At the r²SCAN+rVV10 level, ReWCr10 (P-1) (+1% biaxial strain in the (001) plane) shows an average DOS within approximately ±0.4 eV of the Fermi level of 0.761 states/eV per atom, a strain energy per atom of 3.936 meV/atom and an avg. in-plane stress (+ = tension) of 5.234 GPa. At the r²SCAN level, BaTiN₂ (barium titanium nitride) (P4/nmm) shows a conduction-band Fröhlich electron–phonon coupling constant of 1.11, a polaron binding energy E_pol (electron) of 62 meV, a polaron-renormalized electron effective mass of 0.46 mₑ, a Fröhlich α (holes) of 2.14, a stabilisation energy of the hole polaron of 122 meV and a hole polaron effective mass of 2.3 mₑ. At the r²SCAN level, Zr₃Te (zirconium telluride) (P4₂/n) shows a number of electrons in occupied 4d states per Zr atom of 3.2, an EF-referenced center of mass of the occupied Zr 4d partial DOS of -1.60 eV, a number of electrons in occupied 5s states per Te atom of 1.5, an EF-referenced center of mass of the occupied Te 5s partial DOS of -13.26 eV, a number of electrons in occupied 5p states per Te atom of 4.1 and an EF-referenced center of mass of the occupied Te 5p partial DOS of -5.24 eV. At the HSE06 level, Ge₃SSeTe₄ (P3m1) shows a computed energy band gap of 0.00 eV. According to r²SCAN, the (001) face of Cu₃V₂O₉(O₂) (C2/m) (outermost layer a half-occupied layer of O, subsurface 2 O, V and O, from the bulk band edges) has a surface EA of 7.01 eV. At the OFR2 level, Nb₉AsO₂₅ (P4/n) (+3% strain applied along the [110] axis) shows a computed energy band gap of 2.31 eV. At the PBEsol level, cubic ZnS (uniaxially strained by +2% along [001], zero transverse strain) shows a lowest optical phonon frequency at Γ (imaginary shown as negative) of 270.1 cm^-1, an ε∞ (isotropic average) of 6.078, an orientationally averaged refractive index in the long-wavelength limit of 2.465 and a Δn (ne − no) of 0.016. Measurements on unstrained ZnS (F-43m) find an electronic permittivity of 5.13. Measurements on unstrained ZnS (cubic, F-43m) find a refractive index of 2.35 (at 633 nm, bulk). Measurements on unstrained ZnS (wurtzite, P63mc) find a size of the birefringence of 0.02. According to r²SCAN+rVV10, Ba₂Sr₃As₃ (barium strontium arsenide) (P6₃/mcm) has a cell volume per atom of 34.0 Å³/atom. At the r²SCAN level, TiSn₄O₁₀ (titanium tin oxide) (P-1) shows an elastic tensor component C44 of 100 GPa, an elastic tensor component C55 of 137 GPa, an elastic tensor component C66 of 177 GPa, an elastic tensor component C14 of 10.5 GPa, an elastic tensor component C15 of -1.4 GPa and an elastic tensor component C16 of -2.3 GPa. According to r²SCAN, PrOs₄P₁₂ (praseodymium osmium phosphide) (Im-3) has a wavelength at the reflectance minimum of 520 nm and a reflectance at the dip of 40 %. According to PBEsol, NbTi2C2N (Amm2) has a density ρ of 5.964 g/cm3, a mean NN distance of 2.192 angstrom, a cell length a of 2.741 angstrom, a lattice constant b of 8.933 angstrom, a cell parameter along the c axis of 5.155 angstrom and an average distance from the Ti site to its 6 nearest neighbors of 2.198 angstrom. At the rev-vdW-DF2 level, Fe₄STe₃ (P4mm) shows an average DOS within approximately ±0.2 eV of the Fermi level of 0.719 states/eV per atom, a spin polarisation of the electronic states near the Fermi level of -5.97 %, a largest local magnetic moment (spin contribution) of 1.880 Bohr magnetons, a MAE per atom (> 0 for easy axis) of 0.167 meV/atom, a Ku of 1.333 MJ/m³ and an orbital magnetic moment of the most magnetic element of 0.044 Bohr magnetons.